Simulation summary

HfZr₃O₈ (Amm2), substitutional La impurity at the Zr site (La(Zr)) (site 2 of 2), 1 in 6 | revPBE | calculated maximum bandgap in the neighbourhood of the Fermi energy 4.039 eV | calculated energy gap between occupied and unoccupied states 0.000 eV
Al₄As₃P (P4̄3m), substitutional Zn impurity at the Al site (Zn(Al)), 1 in 16 | r²SCAN | calculated maximum bandgap in the neighbourhood of the Fermi energy 1.612 eV | calculated energy gap between occupied and unoccupied states 0.000 eV
MgCd₃Zn₂O₆ (P3m1), neutral Cd-on-Zn antisite (Cd(Zn)) (site 1 of 2), 36-atom cell | HSEsol | calculated maximum bandgap in the neighbourhood of the Fermi energy 1.369 eV | calculated energy gap between occupied and unoccupied states 1.369 eV
Cs₂BiSbO₄ (C2) | GGA-PBEsol | calculated maximum bandgap in the neighbourhood of the Fermi energy 2.209 eV | calculated energy gap between occupied and unoccupied states 2.209 eV
SiSSe (P1) | HSE06@PBE | calculated maximum bandgap in the neighbourhood of the Fermi energy 3.499 eV | calculated energy gap between occupied and unoccupied states 3.499 eV
CdSb (cadmium antimonide) (Pbca) | r²SCAN | calculated maximum bandgap in the neighbourhood of the Fermi energy 0.356 eV | calculated energy gap between occupied and unoccupied states 0.356 eV; vs experiment: band gap = 0.45 eV (298 K)
WSeS (tungsten sulfoselenide) (C2/m), neutral interstitial Se (Seᵢ), 24-atom cell | HSE06@PBE | calculated maximum bandgap in the neighbourhood of the Fermi energy 1.108 eV | calculated energy gap between occupied and unoccupied states 1.108 eV; vs experiment: WSeS (P3m1): optical gap = 1.89 eV (film, 1 layer, 4 K, reflectance contrast and photoluminescence)
Al₃B₂P₅ (Cm) | HSE | calculated maximum bandgap in the neighbourhood of the Fermi energy 1.307 eV | calculated energy gap between occupied and unoccupied states 1.307 eV
SnSi5C6 (P3m1) | r2SCANh | calculated maximum bandgap in the neighbourhood of the Fermi energy 1.770 eV | calculated energy gap between occupied and unoccupied states 1.770 eV
defect chalcopyrite mercury gallium selenide, substitutional Bi impurity at the Se site (Bi(Se)), 5% Bi | HSE06+D3(BJ)-ATM | calculated maximum bandgap in the neighbourhood of the Fermi energy 0.782 eV | calculated energy gap between occupied and unoccupied states 0.782 eV | total spin moment per cell 1 μB | largest local spin magnetic moment μ_spin 0.200 μB; vs experiment: undoped HgGa2Se4 (I-4): band gap = 1.8 eV (powder, 295 K, diffuse reflectance)
SiO₂ (silicon dioxide) (I4₁/amd), substitutional N impurity at the O site (N(O)), 12.5% N | GGA-PBE | calculated maximum bandgap in the neighbourhood of the Fermi energy 3.910 eV; vs experiment: undoped SiO2 (quartz, P3121): band gap = 9.0 eV (approximate)
CuAu-ordered GaAlAs₂ (P4̄m2), neutral Cu in an interstitial position (Cuᵢ), 32-atom cell | PBE+D4 | calculated maximum bandgap in the neighbourhood of the Fermi energy 0.455 eV | calculated energy gap between occupied and unoccupied states 0.000 eV
MgCdZn2S4 (P3m1), neutral Zn-on-Cd antisite, 32-atom cell | HSE06@PBE | calculated maximum bandgap in the neighbourhood of the Fermi energy 2.853 eV | calculated energy gap between occupied and unoccupied states 2.853 eV